Calculated properties

| Crystal | Symmetry | System | Theory | Result | expt. |
|---|---|---|---|---|---|
| Hf2ZrSi2 | P4/mbm | - | r2SCAN | energy above the convex hull 23 meV/atom; E_coh 6.40 eV/atom; density of states at the Fermi energy 0.68 per eV per atom; unrenormalised electronic heat capacity coefficient 8.05 mJ/(mol K²); mass per unit volume 9.21 g/cm^3; energy of formation including the spin-orbit interaction -0.855 eV/atom | - |
| Sr3InAlSn2 | Imm2 | - | r2SCAN | energy above the convex hull 14 meV/atom; E_coh 3.21 eV/atom; density of states at the Fermi energy 0.28 per eV per atom; unrenormalised electronic heat capacity coefficient 4.55 mJ/(mol K²); mass per unit volume 4.62 g/cm^3; energy of formation including the spin-orbit interaction -0.657 eV/atom | - |
| Hf3NiGe3 | C2/m | - | r2SCAN | energy above the convex hull 17 meV/atom; E_coh 5.78 eV/atom; density of states at the Fermi energy 0.42 per eV per atom; unrenormalised electronic heat capacity coefficient 7.00 mJ/(mol K²); mass per unit volume 11.43 g/cm^3; energy of formation including the spin-orbit interaction -0.723 eV/atom | - |
| MgNi6Al8 | R-3 | - | r2SCAN | energy above the convex hull 53 meV/atom; E_coh 4.45 eV/atom; density of states at the Fermi energy 0.27 per eV per atom; unrenormalised electronic heat capacity coefficient 9.6 mJ/(mol K²); mass per unit volume 4.75 g/cm^3 | - |
| CaMn2SnO6 | R3 | - | r2SCAN+U | S_vib at 50 K 8 J/(mol K); S_vib at 100 K 37 J/(mol K); S_vib at 200 K 113 J/(mol K); S_vib at 298 K 182 J/(mol K); S_vib at 600 K 334 J/(mol K); S_vib at 1000 K 456 J/(mol K) | - |
| LaNiO3 | Imma | -1.5% biaxial strain in the (001) plane | PBEsol+DMFT | electronic specific heat coefficient 9.065 mJ/(mol K²) | LaNiO3 (R-3c): Sommerfeld coefficient = 11.7 mJ/(mol K²) (on a single crystal) |
| Ag2Zn3Al2 | C2/m | - | r2SCAN | energy above the convex hull 68 meV/atom; E_coh 2.45 eV/atom; density of states at the Fermi energy 0.30 per eV per atom; unrenormalised electronic heat capacity coefficient 4.97 mJ/(mol K²); mass per unit volume 6.94 g/cm^3 | - |
| Rh2PdAl | P4/mmm | - | PBEsol+DMFT | electronic specific heat coefficient 7.736 mJ/(mol K²) | - |